Computed values

At the WC level, NbZn2Al [P4/mmm] shows a density of states within about 0.2 eV of the Fermi level of 0.237 states/eV per atom and a mean Fermi velocity of 6.603 10⁵ m/s.

At the r2SCAN+rVV10 level, LaPd3 (100) [Pm-3m] on top of TaN (10-10) [P-6m2] shows a work of separation of 2.34 J/m², a shortest distance across of 2.12 Å and a contact potential of -0.52 eV.

At the SCAN level, BiTe (bismuth monotelluride) [Fm-3m] shows a density of states within about 0.2 eV of the Fermi level of 0.707 states/eV per atom and a mean Fermi velocity of 13.35 10⁵ m/s.

At the PBE+D3 level, V2GeC [P63/mmc] shows an elastic constant C33 of 312 GPa, an elastic constant C44 of 168 GPa and an elastic constant C66 of 89.8 GPa.

At the r2SCANh level, RaAgBiTe3 [Cmcm] shows a magnetic moment of 0.00 μB/atom.

According to r2SCAN shifted to the HSE06 gap with spin–orbit coupling, HfH2Po [R3m] has a calculated onset above band gap of 0.39 eV, an onset of direct absorption at 10 per μm of 1.03 eV, a direct absorption at 589 nm of 38 per μm and an efficiency of an ideal solar cell 0.5 μm thick by direct absorption of 4.1 %.

According to r2SCAN with HSE06 band edges, the sulfur vacancy in Cu2HgGeSeS3 [Cm] (site 2a at 0.89 0 0.75, in the growth that favours it most) has a formation energy with Fermi level in mid gap of 0.79 eV.

According to PET-MAD-S 1.6 (machine-learned potential), NbSn2 intermetallic [Fddd] has a formation energy of -0.11 eV/atom.

According to r2SCAN, the 99Ru Mössbauer spectrum of LaRuGa [Pnma] has an isomer shift against Ru metal (Ru) of -0.32 mm/s, a quadrupole coupling (Ru) of 0.74 mm/s, a field gradient Vzz (Ru) of 9.52 ×10²¹ V/m² and a field gradient's asymmetry (Ru) of 0.36.

According to r2SCAN+rVV10 with HSE06 band edges, R-3m SrSn2As2(0001) on Pm-3m BaZrO3(100) (remark: this method failed a lab check: a barrier's change between two metals on one substrate) has an electron barrier of 1.78 eV and a hole barrier of 2.90 eV.

At the r2SCAN+U level, Li5VO(PO4)2 [Ibam] shows an electrons per atom (filled shells, V 3d) of 3.2, a band centre from the valence band top (filled shells, V 3d) of -2.47 eV, an electrons per atom (filled shells, P 3p) of 1.1, a band centre from the valence band top (filled shells, P 3p) of -6.93 eV, an electrons per atom (filled shells, O 2p) of 5.1 and a band centre from the valence band top (filled shells, O 2p) of -4.50 eV.

According to r2SCAN, SrAgAs (strontium silver arsenide) [P21/m] has a volume of 23.9 Å³/atom. Experiment gives SrAgAs (P63/mmc) a volume of 24.55 Å³/atom (diffraction).